HSE06 gives Tl2TeO4 (I4/mmm) a calculated VBM–CBM gap of 1.91 eV.
HSE06 gives r-BS (R-3m) a calculated VBM–CBM gap of 2.95 eV. As measured, BS (R-3m) has an optical gap of 3.1 eV (rhombohedral (r-BS), powder, absorption onset at 400 nm, p-type, UV-vis absorption).
evGW@r2SCAN predicts that Sb2SSe2 (R3m) has a calculated VBM–CBM gap of 0.67 eV. In experiments on Sb2SSe2 (alloy, Pnma), the band gap is 1.25 eV (nanostructure, optical absorption).
r2SCAN gives Ti6FeZn (I4/mmm) a calculated VBM–CBM gap of 0.00 eV.
r2SCAN predicts that CoPd4Ni2Cu (P4mm) ((001)-plane biaxial strain: +1%) has a calculated VBM–CBM gap of 0.00 eV.
HSEsol predicts that Ba8Bi16O47S (Cm) has a calculated VBM–CBM gap of 2.37 eV.
r2SCAN+rVV10 gives C14H14N8S4 (P21/c) a calculated VBM–CBM gap of 2.17 eV.
HSE06 predicts that Na2PmErTe4 (P2/m) (remark: 4f levels left out) has a calculated VBM–CBM gap of 1.73 eV.